First-principles data

formula	symmetry	system	experimental value	functional	remark	result
MgSc2Se4 (magnesium scandium selenide)	R-3m	-	-	HSE06+D3	-	lowest zone-center optical phonon frequency (negative if imaginary) 21.12 1/cm
NbPd9Ag2	P4/mmm	Au-on-Pd substitution (site 1 of 4), substituted fraction x = 1/18	-	r2SCAN+SOC	doubtful: it includes the strain energy of another functional's geometry	substitution energy 0.3 eV
Ra2ZrTiO6	Fm-3m	-	-	r2SCAN shifted to the HSE06 gap	-	n(0) 2.18; clamped-ion dielectric permittivity ε(∞) 4.75; real part of the complex refractive index at 589 nm 2.25; νd 23; direct optical absorption onset E_onset at 1 μm⁻¹ 3.90 eV; computed excess of the optical onset over the energy gap 0.06 eV
SrGa2O4	P21/c	electrons	-	DFT-HSE06	-	S (300 K, doping 1e+18 cm⁻³) -368 μV/K; S (300 K, doping 1e+19 cm⁻³) -181 μV/K; S (300 K, doping 1e+20 cm⁻³) -52 μV/K
a-Lu0.7Al0.3O1.5 in contact with GaN	-	-	-	r2SCAN with hybrid band edges	a learned potential made the glass	valence band offset (VBO, hole barrier) 1.20 eV
Na2W2O7	Cmce	-	static permittivity = 8.1 (ceramic, microwave frequency)	B3LYP	-	ε(0) 9
Rb3Bi2InS6	C2/m	-	-	r2SCAN + spin-orbit coupling	-	SOC-corrected r2SCAN band gap 1.56 eV
Ca2MgAsP	Cmc2_1	-	-	r2SCAN shifted to the HSE06 gap	-	computed excess of the optical onset over the energy gap 0.22 eV; direct optical absorption onset E_onset at 10 μm⁻¹ 3.00 eV; absorption coefficient at 589 nm from direct transitions 0.00 per μm; ideal solar conversion efficiency of a 0.5 micron thick PV cell without phonon-assisted absorption 14.4 %
Cs5K3Cl8	R-3m	-	-	r2SCAN+rVV10	-	volume 37 A^3/atom
C17H10FN3O2	P-1	-	volume = 10.26 Å³/atom (293 K, diffraction)	r2SCAN+rVV10	-	volume 10 A^3/atom
Na2AgF4	P2_1/c	-	-	DFT-r2SCAN	-	heat of formation -2.3 eV/atom
CaMn2P2	P-3m1	+1.5% uniaxial strain along [0001]	-	TPSS	doubtful	total energy per atom referenced to zero strain 1.607 meV per atom; σ_uniaxial (tensile > 0) 2.187 GPa
Co2GaAl	P4/mmm	-	-	DFT-r2SCAN	-	EFG tensor eigenvalue Vzz for Co 2.05 ×10²¹ V/m²; EFG asymmetry parameter η at the Co site 0.17; abs(CQ) for Co 20.8 MHz; position of the highest-frequency peak in the cobalt NQR spectrum 4.45 MHz; EFG tensor eigenvalue Vzz for Ga 0.65 ×10²¹ V/m²; EFG asymmetry parameter η at the Ga site 0.00
YAg5Ga7	Imm2	-	-	DFT-r2SCAN	-	plasma energy 4.61 eV; Fermi-surface rms average of vF 7.51 ×10⁵ m/s; product of electrical resistivity ρ and carrier mean free path λ 18.3 ×10⁻¹⁶ Ω m²; lowest free-carrier plasma energy 4.52 eV; largest principal plasma frequency 4.67 eV; resistivity–mean free path product along the best axis 17.8 ×10⁻¹⁶ Ω m²
RaCuP2O7	P-1	-	-	r2SCAN+U	-	average partial charge on radium by Bader partitioning 1.75 e; average partial charge on copper by Bader partitioning 1.33 e; average partial charge on phosphorus by Bader partitioning 3.86 e; average partial charge on oxygen by Bader partitioning -1.54 e
GaPSe2S2	P1	at 600 K	-	r2SCAN+rVV10	-	lattice thermal conductivity (kL) 2.5 W/(m K); lattice thermal conductivity κ_pure of isotopically pure material 2.5 W/(m K); lattice thermal conductivity at a grain size of 100 nm 1.8 W/(m K); phonon thermal diffusivity Dph 1.5 mm²/s; volumetric heat capacity at constant volume 1.67 MJ/(m³ K); heat-capacity-weighted anharmonic linewidth (% of frequency) 2.5
melt-quenched amorphous Si0.48Te0.52	-	-	-	r2SCAN+rVV10	a learned potential made the glass	material density 4.10 g/cm3
Ca(OH)Cl (calcium hydroxychloride)	P6_3mc	Mn-on-Ca substitution, defect formation energy minimized over growth conditions	-	r2SCAN with HSE06 band edges	-	energy of formation for net charge +2 with the electron chemical potential at the VBM -3.14 eV; energy of formation for net charge +1 with the electron chemical potential at the VBM -1.96 eV; energy of formation for net charge -1 with the electron chemical potential at the VBM 6.88 eV; energy of formation for net charge -2 with the electron chemical potential at the VBM 13.37 eV; energy of formation for net charge -3 with the electron chemical potential at the VBM 19.52 eV
C9H14CdN3NaO10	P-1	-	-	r2SCAN+rVV10	-	average partial charge on sodium by Bader partitioning 0.91 e; average partial charge on cadmium by Bader partitioning 1.34 e; average partial charge on carbon by Bader partitioning 1.10 e; average partial charge on oxygen by Bader partitioning -1.26 e; average partial charge on nitrogen by Bader partitioning -1.30 e; average partial charge on hydrogen by Bader partitioning 0.31 e
Ti2Ni2Sn	P42/mnm	(212) surface, no spin	-	DFT-r2SCAN	-	γ_surf 1.9 J/m2
CaCuAuP	P4/nmm	-	-	DFT-r2SCAN	-	computed bandgap 0.0 eV
BaCu2Ga	Pmmn	-	-	DFT-r2SCAN	-	perceptual lightness L* 82; a* -5; CIELAB b* 15; CIELAB chroma C* 16
Hg2MnF8	C2/m	-	-	r2SCAN+U	-	saturation magnetic polarisation Js 0.24 T
MoN2	P63/mmc	-	-	r2SCAN + spin-orbit coupling	The undoped crystal's own electrons and holes change the coefficient by 10 μV/K or more up to 10¹⁸ per cm³ at 900 K, and the second set's often at heavier doping and lower temperature too. Those values hang on the gap, and on giving electrons and holes the same relaxation time. r2SCAN usually makes a gap too narrow. HSE06 gives these bands a gap of 1.50 eV	equilibrium electron-hole pair density of the undoped crystal at 600 K 2.4e+15 cm^-3; equilibrium electron-hole pair density of the undoped crystal at 900 K 2.2e+17 cm^-3